{"compound": "ordered Ba0.5Sr1.5Zn", "space_group": "P4mm", "system": "+2% axial strain in the [001] direction", "method": "r2SCAN meta-GGA", "lowest zone-center optical phonon frequency (negative if imaginary) [cm^-1]": 28.01}
{"compound": "CsCeCuS3", "space_group": "Cmcm", "system": "at T = 300 K", "method": "r2SCAN+rVV10", "lattice component of thermal conductivity (κ_l) [W/m·K]": 2.3, "κ_lat without phonon-isotope scattering [W/m·K]": 2.3, "phonon thermal conductivity for a grain size of 100 nm [W/m·K]": 1.8, "lattice heat diffusivity [mm²/s]": 1.6, "isochoric volumetric heat capacity [MJ/(m³ K)]": 1.47, "anharmonic phonon linewidth as a percentage of phonon frequency (weighted by heat capacity)": 2.4}
{"compound": "Ra4LuIr3O12", "space_group": "R-3m", "method": "r2SCAN meta-GGA", "Lu-site V_zz [×10²¹ V/m²]": 4.03, "(V_xx − V_yy)/V_zz at the Lu site": 0.00, "magnitude of the Lu quadrupole coupling constant [MHz]": 340, "Lu NQR frequency ν_NQR (highest line) [MHz]": 72.9}
{"compound": "PtCu3Al", "space_group": "R3m", "system": "neutral missing Pt atom (v_Pt), relative to the pure elements, supercell of 35 atoms", "method": "PET-OMat-S (machine-learned potential)", "energy of formation [eV]": 1.7}
{"compound": "LiRh2Be2", "space_group": "P4/mbm", "method": "r2SCAN meta-GGA", "spectral width of the indefinite-permittivity range [eV]": 0.00, "mean imaginary dielectric constant ε₂ due to interband transitions at wavelengths of 800 to 2500 nm": 25}
{"compound": "Mg2Cu", "space_group": "Fddd", "experimental value": "formation enthalpy = -29 kJ/mol (by calorimetry)", "method": "vdW-DF2", "ΔE_f [eV atom⁻¹]": -0.2}
{"compound": "AlTaO4", "space_group": "I41/a", "method": "r2SCAN meta-GGA", "1D u_rms(Al) at 298 K [angstrom]": 0.065, "1D u_rms(Ta) at 298 K [angstrom]": 0.053, "1D u_rms(O) at 298 K [angstrom]": 0.071}
{"compound": "Zn5S3Se2", "space_group": "I-4m2", "method": "rMS-RPBEl", "ΔE_f [eV atom⁻¹]": -0.7}